Calculated properties

Within r2SCAN+rVV10 shifted to the HSE06 gap, CsGdS4 (#125) is found to have a calculated onset above band gap of 0.83 eV, an onset of direct absorption at 10 per μm of 3.43 eV, a direct absorption at 589 nm of 0.00 per μm and an efficiency of an ideal solar cell 0.5 μm thick by direct absorption of 4.4 %.
Ag2TeCl6 (#148) was studied in r2SCAN+D3(BJ), where its lowest optical phonon at the zone centre (negative if imaginary) equals 21.15 cm⁻¹.
CuSO4·H2O (#2) was studied in HSE06, where its sizes of the largest moments within atomic spheres (Cu) equals 0.80 μB.
Within r2SCAN, LaCo2SnSb (#129) is found to have a bulk modulus of 103 GPa.
NaMnSi2O6 (C2/c) was studied in r2SCAN+U, where its rms displacement along one axis at 298 K (Na) equals 0.105 Å, its rms displacement along one axis at 298 K (Mn) equals 0.062 Å, its rms displacement along one axis at 298 K (Si) equals 0.061 Å and its rms displacement along one axis at 298 K (O) equals 0.080 Å.
ScZnIn2 (P4/mmm) was studied in GAM, where its density of states within about 0.4 eV of the Fermi level equals 0.388 states/eV per atom.
Within r2SCAN, SrPtGeO6 (P-31c) is found to have a distance to the next valence band of its spin of 0.27 eV.
Within PET-OMAD-S (machine-learned potential), chalcopyrite ZnGeAs2 is found to have a volume of 22.4 Å³/atom. In the lab, it shows a volume of 22.40 Å³/atom (diffraction).
NiBi3 (#62) was studied in r2SCAN+rVV10, where its formation energy equals 0.01 eV/atom. In experiments on NiBi3 (Pnma), the formation enthalpy is -8.001 kJ/mol (298.15 K, solution calorimetry in liquid Bi).
AgAu2F8 (#14) was studied in r2SCAN, where its shear modulus equals 11.4 GPa, its Young's modulus equals 29.5 GPa, its Poisson ratio equals 0.29, its density equals 6.84 g/cm³, its hydrostatic bulk modulus equals 22.3 GPa and its universal anisotropy index equals 1.0.
AgMg2GaO4 (#121) (applied [001]–[100] shear of +1.12%) was studied in PBEsol, where its lowest optical phonon at the zone centre (negative if imaginary) equals 81.25 cm⁻¹.
Within r2SCAN, RbPbIO6 (#182) (remark: signs depend on the cell's orientation) is found to have a piezoelectric strain coefficient (d14) of -0.2 pC/N.
Within r2SCAN+rVV10 and r2SCAN, 3R-MoSeS is found to have a largest longitudinal e of 0.54 C/m², a largest longitudinal d of 4.2 pC/N, a largest shear d of 7.9 pC/N, a size of hydrostatic d of 3.9 pC/N, a largest longitudinal g of 70.7 mV m/N and a largest thickness coupling k2 of 1.3 %.
NaAg2AlF6 (#148) was studied in r2SCAN, where its hole mass (in the ab plane) equals 6.9 m_e and its hole mass (along c) equals 36 m_e.
Within HSE06, GaAlSbAs (#8) is found to have a calculated band gap of 1.08 eV.
Sr3Sc4O9 (R3) was studied in r2SCAN, where its volume equals 13.7 Å³/atom.
Sc3Zn2In (#123) was studied in r2SCAN, where its nearest neighbours (Sc–Zn) equals 2.85 Å and its nearest neighbours (Sc–In) equals 3.10 Å.
Within r2SCAN, a (103) slab of GdPd2Ge2 (#139) (outermost layer Pd, subsurface Ge) is found to have a surface energy of 1.06 J/m2.
Zr on Sc's site next to a vacancy of Sc in cubic Sc2O3 (Ia-3) was studied in HSE06 (remark: the host may rearrange around Zr_Sc–v_Sc(+1)), where its transition level above valence band (+1/-2) equals 1.57 eV and its transition level below conduction band (+1/-2) equals 4.13 eV.
Within r2SCAN, CuGaZrSe3 (#63) is found to have a nearest neighbours (Cu–Se) of 2.40 Å, a nearest neighbours (Zr–Se) of 2.72 Å and a nearest neighbours (Ga–Se) of 3.09 Å.
Gallium on the tin site (Ga_Sn) in langasite-type La3Ga5SnO14 was studied in r2SCAN with HSE06 band edges (remark: By its imaginary polar vibration the perfect crystal would distort at 0 K, and these numbers are for the undistorted form), where its emission width at 300 K (electron capture at charge 0) equals 0.67 eV.
Within PET-OMat-S (machine-learned potential), Ni3Ag2Al (#12) (remark: doubtful: the cell is unstable against strain in DFT) is found to have a bulk modulus of 143 GPa.
Nitrogen on the germanium site (N_Ge) in beta-Ge3N4 (#176) was studied in r2SCAN with HSE06 band edges, where its zero phonon line (hole capture at charge -1) equals 1.90 eV, its relaxation energy (hole capture at charge -1) equals 0.82 eV, its mean phonon energy (hole capture at charge -1) equals 54 meV, its lower bound on the Huang Rhys factor (hole capture at charge -1) equals 15.1, its classical barrier to nonradiative capture (hole capture at charge -1) equals 0.35 eV and its emission peak if radiative (hole capture at charge -1) equals 1.08 eV.
Rb2MnI4 (I4/mmm) was studied in PBEsol+SOC, where its magnetic moment equals 0.00 μB/atom.